Simulation summary

Ti2N (P4/nmm) by r²SCAN => enthalpy of formation -1.37 eV/atom [lab value: Ti2N (P42/mnm): formation enthalpy -397.4 kJ/mol (handbook value quoted as experimental)]
GaMoO4F (P4/nmm) by r²SCAN => avg. Bader vol. (Ga) 6.8 Å^3, avg. Bader vol. (Mo) 10.6 Å^3, avg. Bader vol. (O) 14.8 Å^3, avg. Bader vol. (F) 14.7 Å^3
4H SiC(101̄0)/rhombohedral KLaTe₂(101̄4) by r²SCAN+rVV10 with HSE06 band edges => valence band step from KLaTe₂ to SiC -0.806 eV, conduction band step from KLaTe₂ to SiC 0.377 eV
HgSrI₂ (R3̄m) by r²SCAN+rVV10 => energy above the convex hull 122 meV/atom, cohesion energy 2.73 eV/atom, ρ_calc 5.02 g/cc, formation energy per atom including spin-orbit coupling -1.300 eV/atom
(001) Bi₂Ni surface (C2/m), Bi termination above Bi and Ni by r²SCAN => work function 4.04 eV
Cu2CdSiSeS3 (Cm), In on Cd's site, in the growth that favours it most by r²SCAN with HSE06 band edges => formation energy (charge +1, Fermi level at VBM) -0.54 eV, formation energy (charge 0, Fermi level at VBM) 1.11 eV, formation energy (charge -1, Fermi level at VBM) 2.96 eV
Mo₃Ta (P2₁/m) by r²SCAN => number of 5d electrons per tantalum atom in filled states 3.9, centroid of the occupied Ta 5d PDOS (E_F = 0) -2.53 eV, number of 4d electrons per molybdenum atom in filled states 5.2, centroid of the occupied Mo 4d PDOS (E_F = 0) -2.61 eV
RhAsSe (P213) by r²SCAN => calculated minimum direct band gap 1.52 eV
NbZrTe₄ (C2/m) by r²SCAN+rVV10 (remark: the magnetic order is undecided) => net magnetization 0.02 μB per atom
YNbNi (Pmmn) by r²SCAN => hyperbolic window width 0.00 eV, average interband dielectric loss factor ε″ over the 800–2500 nm band 51
(001) C₂₆H₂₄MnN₆O₂S₂ surface (P1̄), half a plane of Mn termination above H, CN, N, C, C₂H and HN by r²SCAN+rVV10 => calculated surface band gap 1.62 eV
BiRh₃La (Imma) by r²SCAN => atomic volume 20.0 Å³/atom
Be₇Rh₂ (Cmcm) by r²SCAN => volume-normalised absorption cross-section of a small spherical particle in water over 400–700 nm 18 μm²/μm³, volume-normalised absorption cross-section of a small spherical particle in water over 700–1350 nm 4.8 μm²/μm³
Fr2PaF6 (P-3m1) by r²SCAN => effective mass of conduction electrons within the a–b plane 8.7 m_e, electron effective mass m_e* along the c direction 6.8 m_e
FrAsSe₃ (P2₁) by HSE => calculated minimum direct band gap 2.15 eV, bandgap calculated with spin–orbit coupling (SOC) 2.05 eV, calculated min. direct gap (incl. SOC) 2.06 eV
Nb2Co3Ni3 (Pmmm) by r²SCAN => (ρλ)_max (worst transport axis) 24.7 ×10⁻¹⁶ Ω m², spin polarisation of the current -4 %